NaSnP (space group P6₃mc) by PBEsol -> wavenumber of the lowest-lying optical phonon at the Brillouin zone centre (negative if imaginary) 36.95 cm⁻¹, orientation-averaged linear thermal expansion coefficient α_L(300 K) 17.66 ppm/°C, linear thermal expansion coefficient perpendicular to the c axis at room temperature 12.65 ppm/°C, linear thermal expansion coefficient parallel to the c axis at room temperature 27.67 ppm/°C, thermodynamic Grüneisen parameter γ_th at room temperature 1.084, molar heat capacity at constant pressure and 300 K 71.52 J/(mol K)
AlB2-type HfB₂, at a pressure of 10 GPa by LDA -> wavenumber of the lowest-lying optical phonon at the Brillouin zone centre (negative if imaginary) 479.1 cm⁻¹, orientation-averaged linear thermal expansion coefficient α_L(300 K) 3.841 ppm/°C, linear thermal expansion coefficient perpendicular to the c axis at room temperature 3.160 ppm/°C, linear thermal expansion coefficient parallel to the c axis at room temperature 5.203 ppm/°C, thermodynamic Grüneisen parameter γ_th at room temperature 1.320, molar heat capacity at constant pressure and 300 K 46.29 J/(mol K) [lab value: HfB2 (AlB2 type, P6/mmm) at ambient pressure: heat capacity = 49.45 J/(mol K); HfB2 (P6/mmm) at ambient pressure: linear thermal expansion coefficient = 6.39 10⁻⁶/K (polycrystal, in the basal plane, 298 to 1023 K, high-temperature X-ray diffraction), linear thermal expansion coefficient = 6.81 10⁻⁶/K (along c, 300 to 1000 K, X-ray diffraction); HfB2 (hexagonal, P6/mmm) at ambient pressure: linear thermal expansion coefficient = 5.3 10⁻⁶/K (ceramic, 293 to 1273 K)]
PtBiSe (space group P2₁3) by PBEsol -> wavenumber of the lowest-lying optical phonon at the Brillouin zone centre (negative if imaginary) 49.28 cm⁻¹, molar heat capacity at constant pressure and 300 K 74.28 J/(mol K), S(298.15 K) 127.86 J/(mol K)
wurtzite ZnTe (space group P63mc), at 3 GPa by PBEsol -> wavenumber of the lowest-lying optical phonon at the Brillouin zone centre (negative if imaginary) 32.71 cm⁻¹, orientation-averaged linear thermal expansion coefficient α_L(300 K) 4.748 ppm/°C, linear thermal expansion coefficient perpendicular to the c axis at room temperature 4.677 ppm/°C, linear thermal expansion coefficient parallel to the c axis at room temperature 4.889 ppm/°C, thermodynamic Grüneisen parameter γ_th at room temperature 0.606, molar heat capacity at constant pressure and 300 K 47.90 J/(mol K) [lab value: ZnTe (F-43m) at ambient pressure: linear thermal expansion coefficient = 8.2 10⁻⁶/K (300 K), linear thermal expansion coefficient = 8.3 10⁻⁶/K; ZnTe (cubic, F-43m) at ambient pressure: linear thermal expansion coefficient = 8.19 10⁻⁶/K (283 K); ZnTe (sphalerite, F-43m) at ambient pressure: heat capacity = 51 J/(mol K) (298 K); ZnTe (zincblende, F-43m) at ambient pressure: Grüneisen parameter = 0.07 (low-temperature limit, from thermal expansion)]
hcp Ru, at a pressure of 3 GPa by PET-OMAD-S (machine-learned potential) -> wavenumber of the lowest-lying optical phonon at the Brillouin zone centre (negative if imaginary) 210.0 cm⁻¹, orientation-averaged linear thermal expansion coefficient α_L(300 K) 5.626 ppm/°C, linear thermal expansion coefficient perpendicular to the c axis at room temperature 3.962 ppm/°C, linear thermal expansion coefficient parallel to the c axis at room temperature 8.955 ppm/°C, thermodynamic Grüneisen parameter γ_th at room temperature 1.978, molar heat capacity at constant pressure and 300 K 23.11 J/(mol K) [lab value: Ru (P63/mmc) at ambient pressure: linear thermal expansion coefficient = 6.4 10⁻⁶/K (polycrystal, 298 K, CRC Handbook value); Ru (hcp, P63/mmc) at ambient pressure: linear thermal expansion coefficient = 6.7 10⁻⁶/K (in the basal plane, 300 K), heat capacity = 24.06 J/(mol K) (298 K); Ru (hexagonal, P63/mmc) at ambient pressure: linear thermal expansion coefficient = 8.8 10⁻⁶/K (along c, 323 K)]
ordered Cd₀.₂₅Zn₀.₇₅Se (space group Cm) by PBEsol -> wavenumber of the lowest-lying optical phonon at the Brillouin zone centre (negative if imaginary) 39.02 cm⁻¹, orientation-averaged linear thermal expansion coefficient α_L(300 K) 5.994 ppm/°C, thermodynamic Grüneisen parameter γ_th at room temperature 0.655, molar heat capacity at constant pressure and 300 K 47.74 J/(mol K), S(298.15 K) 76.84 J/(mol K)
cubic V₃Si by PBEsol -> wavenumber of the lowest-lying optical phonon at the Brillouin zone centre (negative if imaginary) 91.87 cm⁻¹, orientation-averaged linear thermal expansion coefficient α_L(300 K) 7.200 ppm/°C, thermodynamic Grüneisen parameter γ_th at room temperature 1.484, molar heat capacity at constant pressure and 300 K 92.96 J/(mol K), S(298.15 K) 97.16 J/(mol K) [lab value: linear thermal expansion coefficient = 7.5 10⁻⁶/K (single crystal, 295 K), heat capacity = 91.4 J/(mol K) (298.15 K), standard entropy = 101.46 J/(mol K) (298 K)]
D03 LaMg₃ by PBEsol -> wavenumber of the lowest-lying optical phonon at the Brillouin zone centre (negative if imaginary) 167.2 cm⁻¹, orientation-averaged linear thermal expansion coefficient α_L(300 K) 17.71 ppm/°C, thermodynamic Grüneisen parameter γ_th at room temperature 1.357, molar heat capacity at constant pressure and 300 K 98.00 J/(mol K), S(298.15 K) 139.88 J/(mol K)